First-principles data

hexagonal ZrMn$_6$Sn$_4$Ge$_2$ (P6/mmm) / r²SCAN / net magnetic moment 0.00 μB per atom
BaCdGe (P63/mmc) / HSE06 + spin-orbit coupling / undoped conductivity over relaxation time (a, 300 K) 14 ×10¹⁸ per Ω m s / undoped conductivity over relaxation time (a, 600 K) 18 ×10¹⁸ per Ω m s / undoped conductivity over relaxation time (a, 900 K) 24 ×10¹⁸ per Ω m s / undoped conductivity over relaxation time (c, 300 K) 3.7 ×10¹⁸ per Ω m s / undoped conductivity over relaxation time (c, 600 K) 4.7 ×10¹⁸ per Ω m s / undoped conductivity over relaxation time (c, 900 K) 6.1 ×10¹⁸ per Ω m s
orthorhombic Mn$_2$CoSn (Imm2), dilute Al dopant / r²SCAN (remark: it replaces Sn; with a chemical potential of 0.0 eV for the replaced atom) / heat of solution from its element -0.85 eV
Ti4Cu2O (Fd-3m), neutral Cu vacancy, Cu-rich / r²SCAN / formation energy 1.34 eV
monoclinic Ba$_2$In$_2$Sn$_2$P (C2/m) / r²SCAN / theoretical band gap with spin-orbit coupling 0.00 eV
tetragonal Na$_2$MnGe$_2$Se$_6$ (I4/mcm) / rev-vdW-DF2 / volume 26.0 Å³ per atom [expt.: volume 26.19 Å³/atom (153 K, diffraction)]
trigonal BaNbAs$_2$O$_8$ (P$\bar{3}$m1) / r²SCAN / density 4.356 g/cm³ / mean distance to the nearest neighbour 1.817 Å / lattice constant a 5.530 Å / lattice constant c 7.313 Å / mean distance from the As site to its 4 nearest neighbours 1.700 Å
CaLaRhGa (Amm2) / r²SCAN / interband ε2 (3 eV) 10 / interband ε2 (5 eV) 4.4
BaLaAgTe3 (Cmcm), (010) surface, ending in Ba over 2 Te, from the bulk band edges / HSE06 / surface electron affinity 2.05 eV
monoclinic C$_9$H$_6$OS (Pc) / r2SCAN+rVV10 / field gradient Vzz (O) -14.2 ×10²¹ V/m² / field gradient's asymmetry (O) 0.20 / quadrupole coupling size (O) 8.77 MHz / highest NQR line (O) 2.61 MHz / field gradient Vzz (S) 16.4 ×10²¹ V/m² / field gradient's asymmetry (S) 0.77
monoclinic CsRbSnSe$_3$ (C2/m) / r2SCAN + spin-orbit coupling / valence spin splitting 0.00 meV / valence spin splitting coefficient α 0.00 eV Å / conduction spin splitting 0.00 meV / conduction spin splitting coefficient α 0.00 eV Å
orthorhombic BaTi$_3$Nb$_4$O$_{17}$ (Cmcm) / r²SCAN / electron mass (along b) 0.95 m_e / electron mass (along a) 2.1 m_e / electron mass (along c) 46 m_e
monoclinic ZrO$_2$ (P2$_1$/c) / r²SCAN / lowest optical phonon at the zone centre (negative if imaginary) 103.0 cm⁻¹ / mean lattice thermal conductivity at 300 K 10.61 W/(m K) / mean lattice thermal conductivity at 300 K with a single isotope of each element 10.72 W/(m K) [expt.: thermal conductivity 7.1 W/(m K) (monoclinic, ceramic, 298 K)]
trigonal SrCaZn$_2$Si$_2$ (P$\bar{3}$m1), neutral vacant Sr site (VSr), 24-atom cell / TASK / density of states within about 0.4 eV of the Fermi level 0.358 states/eV per atom
orthorhombic TaV$_4$B$_6$ (Cmmm) / r²SCAN / formation energy -0.87 eV per atom
orthorhombic Ta$_3$N$_5$, Ru substitutional on Ta (RuTa), site 8f at 0 0.13 0.56, in equilibrium with the phases into which the crystal would decompose / r2SCAN with HSE06 band edges / formation energy with Fermi level at valence band top (charge +2) 2.94 eV / formation energy with Fermi level at valence band top (charge +1) 3.52 eV / formation energy with Fermi level at valence band top (charge 0) 4.33 eV / formation energy with Fermi level at valence band top (charge -1) 5.74 eV / formation energy with Fermi level at valence band top (charge -2) 7.32 eV